DFT results

Formula & Symmetry & System & Functional & Theoretical band gap [eV] & measured \\
\hline
Ga2LiSbO6 & C2/c, monoclinic & - & hybrid DFT (HSE06) & 3.84 & - \\
Al2AuPd & P4/mmm, tetragonal & - & DFT-PBEsol & 0.00 & - \\
Rb2SiH4 & P2_1/m, monoclinic & - & hybrid DFT (HSE06) & 3.73 & - \\
Cr2LaSr3O8 & Amm2, orthorhombic & - & hybrid DFT (HSE06) & 1.90 & - \\
ZrH2P2O6 & P-3, trigonal & - & hybrid DFT (HSE06) & 6.22 & - \\
cuprite Cu2O & - & - & DD-r²SCANH with spin-orbit coupling & 1.73 & band gap 2.17 eV (cuprite) \\
SnMnCdS4 & Imma, orthorhombic & - & hybrid DFT (HSE06) & 0.58 & - \\
Ti3PdSr4O12 & P-1, triclinic & - & hybrid DFT (HSE06) & 2.25 & - \\
Ca2Rh3Zn & R-3m & +2% uniaxial strain along [0001], other dimensions held & WC & 0.00 & - \\
CdPbRb2F6 & Fm-3m, cubic & - & hybrid DFT (HSE06) & 4.93 & - \\
In2La & P6/mmm, hexagonal & - & DFT (r2SCAN) & 0.00 & - \\
MgO2 & Pa-3, cubic & - & DD-r²SCANH & 8.98 & MgO2 (Pa-3): optical gap 4.41 eV (nanostructure, UV-Vis absorption) \\
Hf2ZnN & Cmcm & - & DFT (r2SCAN) & 0.00 & - \\
CdAg2GeSe4 & I-4, tetragonal & - & hybrid DFT (HSE06) & 1.13 & - \\
MgZnSi2N4 & I-4 & - & Hartree-Fock & 12.01 & - \\
MnSrF5 & C2/c, monoclinic & - & hybrid DFT (HSE06) & 4.02 & - \\
Ge2STeSe2 & Cm, monoclinic & on the lattice of Si2STeSe2 & HSE06+D3(BJ) & 1.15 & - \\
cubic perovskite AlLaO3 & - & - & DFT (r2SCAN) & 4.02 & AlLaO3 (R-3c): band gap 5.6 eV (single crystal, optical measurement) \\
Sn2PtRuNb2 & I-42d, tetragonal & - & hybrid DFT (HSE06) & 1.15 & - \\
LuLi3Br6 & C2/c, monoclinic & - & hybrid DFT (HSE06) & 5.66 & - \\
Sn2PbCa3O9 & P-3m1, trigonal & - & hybrid DFT (HSE06) & 2.24 & - \\
NiAgF3 & Pnma, orthorhombic & - & DFT (r2SCAN) & 2.12 & - \\
Zn3HgSe3Te & Pmm2, orthorhombic & - & hybrid DFT (HSE06) & 1.28 & - \\
Zn5MgS4Te2 & R3, rhombohedral & - & TASK & 3.05 & - \\
double perovskite WMgLaNaO6 & C2/m, monoclinic & - & DD-RSH-CAM with spin-orbit coupling & 5.92 & - \\
PtRh2Ru & P4/mmm, tetragonal & - & hybrid DFT (HSE06) & 0.00 & - \\
NaTbSe2 & R-3m & - & PBE0 & 1.64 & - \\
PtSrSi3 & I4mm, tetragonal & - & hybrid DFT (HSE06) & 0.00 & - \\
NiFe2Mn (11-20) surface & P-6m2, hexagonal & 3.7 Å film & hybrid DFT (HSE06) & 0.00 & - \\
PdYLaSe3 & P2_1/m, monoclinic & - & hybrid DFT (HSE06) & 0.48 & - \\
ZnNa2GeS4 & I-4, tetragonal & - & hybrid DFT (HSE06) & 3.65 & - \\
PdTl2Cl4 & P4/mmm, tetragonal & - & r²SCAN+rVV10 & 0.92 & - \\